Calculated properties

formula & symmetry & system & functional & remark & result & experiment \\
\hline
TaNbMoP$_3$ & P3m1, trigonal & - & PET-OMat-S (machine-learned potential) & - & lowest optical phonon at the zone centre (negative if imaginary) 136.4 cm⁻¹ & - \\
half-Heusler NiTiSb & - & in the unit cell of NiMnSb & PET-OMat-S (machine-learned potential) & - & lowest optical phonon at the zone centre (negative if imaginary) 210.4 cm⁻¹ & - \\
TaMoSe$_4$ & P$\bar{6}$m2, hexagonal & - & PBE+D3(BJ) & - & lowest optical phonon at the zone centre (negative if imaginary) 24.73 cm⁻¹ & - \\
hcp tin & P6$_3$/mmc, hexagonal & 4.5 GPa & PBE & - & lowest optical phonon at the zone centre (negative if imaginary) 33.86 cm⁻¹ & - \\
AgCuIn & F-43m & - & PBEsol & - & lowest optical phonon at the zone centre (negative if imaginary) 118.4 cm⁻¹; electron-phonon coupling constant λ 0.353; electrons' mean free path at 300 K 16.62 nm & - \\
hafnium diphosphide & P6/mmm, hexagonal & - & MACE-MPA-0 (machine-learned potential) & - & lowest optical phonon at the zone centre (negative if imaginary) 83.98 cm⁻¹ & - \\
rock salt lanthanum monosulfide & - & biaxially strained by -2.4% in the (001) plane, cell otherwise fixed & PBEsol & - & lowest optical phonon at the zone centre (negative if imaginary) 267.6 cm⁻¹; resistivity from phonons at 300 K (in the basal plane) 11.82 μΩ cm; resistivity from phonons at 300 K (along c) 14.09 μΩ cm; electron-phonon coupling constant λ 0.357; electrons' mean free path at 300 K 9.106 nm & unstrained LaS (Fm-3m): resistivity 25 μΩ cm (295 K); unstrained LaS (cubic, Fm-3m): resistivity 25 μΩ cm \\
Ta$_3$Si & Pm$\bar{3}$n, cubic & in the unit cell of V$_3$Si & PET-OMAD-S (machine-learned potential) & - & lowest optical phonon at the zone centre (negative if imaginary) 148.7 cm⁻¹ & - \\
HfZrTi2N4 & I-4m2 & - & PET-MAD-S 1.6 (machine-learned potential) & - & lowest optical phonon at the zone centre (negative if imaginary) 154.8 cm⁻¹ & - \\
lithium iodide & Fm$\bar{3}$m, cubic & biaxial ε$_∥$ = +1.5%, (001) plane & PBEsol & - & lowest optical phonon at the zone centre (negative if imaginary) 130.0 cm⁻¹ & - \\
AgCuPt & F$\bar{4}$3m, cubic & - & EAM (force field) & - & lowest optical phonon at the zone centre (negative if imaginary) 134.9 cm⁻¹ & - \\
MgCaO2 & R-3m & - & PET-OMAD-S (machine-learned potential) & - & lowest optical phonon at the zone centre (negative if imaginary) 208.1 cm⁻¹; mean lattice thermal conductivity at 300 K 15.04 W/(m K); lattice thermal conductivity across the c axis at 300 K 14.63 W/(m K); lattice thermal conductivity along the c axis at 300 K 15.87 W/(m K); mean lattice thermal conductivity at 300 K with a single isotope of each element 15.61 W/(m K) & - \\
AuCuSn$_2$ & P$\bar{3}$m1, trigonal & - & PBEsol & - & lowest optical phonon at the zone centre (negative if imaginary) 84.40 cm⁻¹ & - \\
TaTiSi & P3m1, trigonal & - & PBEsol & - & lowest optical phonon at the zone centre (negative if imaginary) 56.91 cm⁻¹ & - \\
YGa2 & P6/mmm & - & PBEsol & - & lowest optical phonon at the zone centre (negative if imaginary) 35.13 cm⁻¹ & - \\
WTa$_2$Pt & P4/mmm, tetragonal & - & EAM (force field) & doubtful: it relaxed to a cell whose proportions differ from the given one's by over 8% & lowest optical phonon at the zone centre (negative if imaginary) 70.27 cm⁻¹ & - \\